{"formula": "niobium nitride (100) [Fm-3m]/InGaAs2(100) [P-4m2] [zincblende (110)] stack", "xc": "r2SCAN+rVV10", "shortest interatomic distance across the interface [Å]": 2.72, "interface dipole potential step ΔV [eV]": -1.65}
{"formula": "DyMoC2", "sg": "Pnma", "xc": "r2SCAN meta-GGA", "mean Bader atomic volume of dysprosium [Å³]": 13.8, "mean Bader atomic volume of molybdenum [Å³]": 12.5, "mean Bader atomic volume of carbon [Å³]": 12.8}
{"formula": "C14H26N2O12Zn", "sg": "P-1", "case": "n-type conduction", "xc": "HSE06 with spin–orbit coupling", "remark": "The electrons are so heavy that they may hop rather than move in bands, which the calculation assumes", "absolute Seebeck coefficient S(T = 600 K) at doping level N = 1e+18 cm⁻³ [μV/K]": -729, "absolute Seebeck coefficient S(T = 600 K) at doping level N = 1e+19 cm⁻³ [μV/K]": -530, "absolute Seebeck coefficient S(T = 600 K) at doping level N = 1e+20 cm⁻³ [μV/K]": -330, "absolute Seebeck coefficient S(T = 600 K) at doping level N = 1e+21 cm⁻³ [μV/K]": -116}
{"formula": "cadmium metasilicate (CdSiO3)", "sg": "I4_1/a", "expt.": "CdSiO3 (P21/c): band gap 5.1 eV (powder, 10 K, synchrotron UV-VUV luminescence excitation edge)", "xc": "HSE06 hybrid DFT", "calculated smallest valence-to-conduction band separation at the same k-point [eV]": 4.30}
{"formula": "Y3HfPt4PbBi3", "sg": "P-43m", "xc": "r2SCAN meta-GGA", "bulk modulus [GPa]": 104}
{"formula": "Mg2Au9Zn", "sg": "P4/mmm", "xc": "vdW-DF3-opt2", "remark": "doubtful", "electronic density of states near the Fermi level (within about 0.4 eV) [states/eV per atom]": 0.286}
{"formula": "K3NpZr2Te6", "sg": "P-1", "xc": "r2SCAN+rVV10", "3p orbital population per K atom (occupied states)": 6.0, "DOS-weighted average of E − E_F over occupied K 3p states [eV]": -15.37, "6d orbital population per Np atom (occupied states)": 2.2, "5f orbital population per Np atom (occupied states)": 4.2, "DOS-weighted average of E − E_F over occupied Np 5f states [eV]": -1.39, "4d orbital population per Zr atom (occupied states)": 2.9}
{"formula": "Mg2HgTe3", "sg": "Cc", "case": "hydrogen in an interstitial position (H(i)), in the growth that favours it most", "xc": "r2SCAN+rVV10 with HSE06 band edges", "formation energy (charge 0, Fermi level at VBM) [eV]": 2.50, "formation energy (charge -1, Fermi level at VBM) [eV]": 3.09}
{"formula": "Sc3Ga5O12", "sg": "Ia-3d", "case": "scandium-site manganese (MnSc), in the growth that favours it most", "xc": "r2SCAN with HSE06 band edges", "remark": "further charges may be stable", "formation energy (charge +1, Fermi level at VBM) [eV]": -0.32, "formation energy (charge -1, Fermi level at VBM) [eV]": 3.54}
{"formula": "yttrium molybdate (Y2Mo3O12)", "sg": "P-42_1m", "xc": "r2SCAN with spin–orbit coupling", "valence-band spin-splitting energy [meV]": 11, "magnitude of the conduction-band spin splitting [meV]": 0.00}
{"formula": "BaY2Te3", "sg": "P-3m1", "xc": "r2SCAN+rVV10", "formation energy from the elements [eV/atom]": -1.72}
{"formula": "MnPt6Al", "sg": "P4/mmm", "xc": "r2SCAN meta-GGA", "average QTAIM charge of Mn [e]": 1.12, "average QTAIM charge of Pt [e]": -0.55, "average QTAIM charge of Al [e]": 2.19}
{"formula": "ZrOS", "sg": "P213", "case": "at 600 K", "xc": "r2SCAN meta-GGA", "median mean free path of heat-carrying phonons [nm]": 15, "median v_g of heat-carrying phonons [km s⁻¹]": 3.0, "median heat-carrier lifetime [ps]": 5.1}
{"formula": "Sr(SH)Cl", "sg": "C2/m", "xc": "r2SCAN+rVV10", "m_e* [m_0]": 0.93}
{"formula": "Co2PtNi", "sg": "I4/mmm", "xc": "PBEsol+DMFT", "maximum PM-phase persistent d-shell moment [μB]": 1.250, "maximum instantaneous local moment of a d shell [μB]": 1.780, "effective mass enhancement": 2.861}
{"formula": "Sc6GeTe3S2", "sg": "C2/m", "xc": "r2SCAN meta-GGA", "ρ × λ (worst axis) [×10⁻¹⁶ Ω m²]": 48.8}